Crystal & Space group & System & experiment & Method & Remark & Result \\
\hline
4H-SiC & - & zinc atom occupying a carbon lattice site (Zn$_{\mathrm{C}}$), on the 2b lattice site, (x, y, z) = (1/3, 2/3, 0.44) & - & HSE06 & further charges may be stable & (+4/+3) level relative to the valence band maximum 0.34 eV; (+4/+3) level's depth below the conduction band minimum 2.80 eV; (+3/+2) level relative to the valence band maximum 0.59 eV; (+3/+2) level's depth below the conduction band minimum 2.55 eV; (+2/+1) level relative to the valence band maximum 0.90 eV; (+2/+1) level's depth below the conduction band minimum 2.24 eV \\
Rb2Li2RhO4 & C2/m & - & - & r²SCAN shifted to the HSE06 gap & - & long-wavelength refractive index 2.32; optical permittivity ε$_{opt}$ 5.40; birefringence Δn at long wavelengths 0.727; birefringence (λ = 589 nm) 0.832; energy at which direct absorption first reaches 1 per micrometre 1.67 eV \\
Cu$_{6}$SnWSe$_{8}$ & No. 216 & absolute temperature 600 K & - & r²SCAN & - & ω at 50% κ$_{ph}$ accumulation 26 1/cm; ω at 90% κ$_{ph}$ accumulation 45 1/cm \\
stannite-type CuMn2InSe4 & I-42m & -0.5% uniaxial strain along [110] & - & PBEsol+DMFT & - & highest long-lived on-site d-electron moment in the paramagnetic (PM) phase 4.808 Bohr magnetons; maximum instantaneous local moment of a d shell 4.828 Bohr magnetons \\
CdGaAsS & No. 160 & - & - & r²SCAN & - & E$_{f}$ -0.6 eV/atom \\
BaBiBS$_{4}$(001) slab & No. 12 & terminated by 2 S over B, from the bulk band edges & - & HSE06 & - & surface electron affinity χ 3.6 eV \\
Zr$_{2}$Nb$_{2}$AlGa & No. 99 & superlattice with 1/1 periodicity & - & PBEsol & - & reflectance (589 nm) 49.51 %; index of refraction at 589 nm 3.245; extinction coefficient k at 589 nm 2.772; index of refraction at 193 nm 1.591; extinction coefficient k at 193 nm 2.049 \\
Mo$_{3}$Al & No. 63 & in the Ta$_{3}$Al lattice & unstrained Mo3Al (Pm-3n): band gap = 0 eV (a metal, no gap) & r²SCAN & - & computed VBM–CBM gap 0.0 eV \\
GeTe$_{3}$ & No. 25 & - & - & r²SCAN+rVV10 & - & plasma frequency 7.68 eV; Fermi-surface rms average of v$_{F}$ 14.3 ×10⁵ m/s; interconnect figure of merit ρλ 12.4 ×10⁻¹⁶ Ω m²; smallest principal plasma frequency 7.04 eV; max. plasma freq. 8.11 eV; resistivity scaling figure of merit ρλ for the best axis 11.5 ×10⁻¹⁶ Ω m² \\
RbCrI$_{3}$ & No. 15 & - & - & r²SCAN+U+rVV10 & - & computed VBM–CBM gap 1.0 eV \\
Y5Te2 & C2/c & - & - & r²SCAN+rVV10 & - & computed fundamental gap including spin–orbit effects 0.00 eV \\
Pd$_{3}$B/Si (110) interface & - & - & - & r²SCAN & - & interfacial energy -0.62 J/m² \\
CuRh$_{2}$Te$_{4}$ & No. 227 & - & - & r²SCAN & - & N(E$_{F}$) with SOC 0.36 per eV per atom \\
Ag$_{2}$MgP$_{2}$S$_{6}$ & No. 15 & electrons & - & HSE06 with spin–orbit coupling & - & Seebeck coefficient S at T = 900 K and doping concentration 1e+18 cm⁻³ -588 uV/K; Seebeck coefficient S at T = 900 K and doping concentration 1e+19 cm⁻³ -391 uV/K; Seebeck coefficient S at T = 900 K and doping concentration 1e+20 cm⁻³ -204 uV/K; Seebeck coefficient S at T = 900 K and doping concentration 1e+21 cm⁻³ -73 uV/K \\
vaesite (NiS$_{2}$) & - & - & - & PET-OMAD-S (machine-learned potential) & - & G$_{Hill}$ 45.56 GPa; Young's modulus E in the Hill approximation 120.0 GPa; C$_{11}$ 162.7 GPa; C$_{12}$ 82.58 GPa; C$_{44}$ 49.65 GPa; Poisson's ratio (Voigt–Reuss–Hill average) 0.317 \\
HfSe$_{3}$ (001) deposited on rhombohedral Ga$_{2}$O$_{3}$ (01$\bar{1}$2) & - & - & - & r²SCAN+rVV10 with HSE06 band edges & - & valence band discontinuity ΔE$_{v}$ (positive if higher in HfSe$_{3}$) 1.84 eV; conduction band discontinuity ΔE$_{c}$ (positive if higher in HfSe$_{3}$) -1.96 eV \\